DFT results

Calculations on AuLa4SeS2 (P2/m) with r²SCAN+rVV10 yield a states at the Fermi level of 0.79 per eV per atom.
With r²SCAN, we obtain for Mg4Ni3Cu (P4/mmm) a net magnetic moment of 0.1 μB/atom.
With GGA-PBEsol, we obtain for Si7Ge9 (P3m1) (+2.4% uniaxial strain along [0001], other dimensions held) (remark: without LO-TO splitting) a highest zone-center phonon frequency of 468 cm-1.
Calculations on Sc8Sb4S3 (R-3m) with r²SCAN yield a volume of 23 Å³/atom.
With r²SCAN+D4, we obtain for AgCs2Cl7 (I4/mmm) a formation energy of -1.2 eV/atom.
Calculations on Ti3ZrS4Se4 (Cm) with rVV10 yield a formation energy of -1.3 eV/atom.
With LDA (VWN), we obtain for Au3Mn (P63/mmc) (remark: not the ground state) a density of states within about 0.2 eV of the Fermi level of 0.517 states/eV per atom, a spin polarisation near the Fermi level of -36.36 % and a largest spin moment on one atom of 3.990 μB.
With LAK, we obtain for IrMo (Amm2) (remark: doubtful: it includes the strain energy of another functional's geometry) a formation energy of -0.2 eV/atom.
Calculations on MoTaCN (Pmn21) with optB88-vdW (remark: doubtful: it includes the strain energy of another functional's geometry) yield a formation energy of -0.6 eV/atom.
With GGA-PBEsol, we obtain for In4N2PSb (P3m1) (-1% (0001) biaxial strain) a mean in-plane stress, positive in tension of -1.159 GPa.
Calculations on WPb2O5 (C2/m) with r²SCAN+U yield a density of 7.98 g/cm³ and an energy above competing phases of 9 meV/atom.
Calculations on Zn6IrNiSr2 (R-3m) with r²SCAN yield a quadrupole coupling size (Ni) of 1.70 MHz, a highest NQR line (Ni) of 0.848 MHz, a field gradient Vzz (Zn) of -12.7 ×10²¹ V/m², a field gradient's asymmetry (Zn) of 0.07, a quadrupole coupling size (Zn) of 37.4 MHz and a highest NQR line (Zn) of 11.2 MHz.
With r²SCAN, we obtain for Hf3Sr4O10 (I4/mmm) a volume of 14 Å³/atom.
With r²SCAN, we obtain for the (101) surface of Pd5CdP (P4/mmm) (ending in Pd over Pd and CdP) a work function of 4.5 eV.
Calculations on V2YLaO8 (I-4m2) with r²SCAN yield a largest shear thickness coupling k2 of 0.1 %, a largest clamped film e31f of 0.10 C/m² and a largest harvesting figure of 0.1 GPa.
With r²SCAN + SOC, we obtain for ZrFeIr (Imma) a magnetic anisotropy energy of 0.13 meV per magnetic atom.
With HSEsol, we obtain for Zn2PN3 (Cmc21) an electronic permittivity of 4.77, a lowest optical vibration at Γ of 136 cm⁻¹ and a highest vibration at Γ, with the longitudinal shift of 1136 cm⁻¹.
With revPBE+D3, we obtain for Al2Co3Si3O12 (Ia-3d) (remark: D3 may have made this false) an elastic constant C33 of 292 GPa, an elastic constant C44 of 85.9 GPa and an elastic constant C66 of 85.9 GPa.
With r²SCAN, we obtain for AlZn2Ca6 (Immm) an elastic constant (C11) of 46.0 GPa, an elastic constant (C12) of 17.2 GPa, an elastic constant (C13) of 18.8 GPa, an elastic constant (C22) of 48.3 GPa, an elastic constant (C23) of 20.2 GPa and an elastic constant (C33) of 45.7 GPa.
With r²SCAN, we obtain for Cu2BiBa2S5 (C2/m) an electrons per atom (filled shells, Ba 5p) of 6.0, a band centre from the Fermi level (filled shells, Ba 5p) of -12.56 eV, an electrons per atom (filled shells, Bi 6s) of 2.0, a band centre from the Fermi level (filled shells, Bi 6s) of -10.03 eV, an electrons per atom (filled shells, Bi 6p) of 2.2 and an electrons per atom (filled shells, Cu 3d) of 9.7.
Calculations on calcium hydroxide (P-3m1) with PBE+D3 yield an elastic constant C33 of 51.4 GPa, an elastic constant C44 of 13.2 GPa and an elastic constant C66 of 36.2 GPa. In experiments on Ca(OH)2 (P-3m1), the C33 is 33.6 GPa (single crystal, Brillouin scattering), the C44 is 12 GPa (portlandite, single crystal, Brillouin spectroscopy) and the C66 is 36.3 GPa (single crystal, Brillouin scattering).
With r²SCAN+U, we obtain for CrCmO3 (Pnma) an energy above hull of 0.0 meV/atom, a density of 10.05 g/cm³, a net moment of 0.00 μB per formula unit and a formation energy with spin-orbit coupling of -3.051 eV/atom.
With r²SCAN, we obtain for Ga3Zn2Ag (Fddd) an absorption of a small sphere in water (400 to 700 nm) of 7.3 μm²/μm³ and an absorption of a small sphere in water (700 to 1350 nm) of 2.4 μm²/μm³.
With r²SCAN+rVV10, we obtain for Al4ZnS7 (Pmn21) (temperature: 300 K) a lattice thermal conductivity (a) of 2.4 W/(m K), a lattice thermal conductivity (b) of 3.0 W/(m K) and a lattice thermal conductivity (c) of 4.4 W/(m K).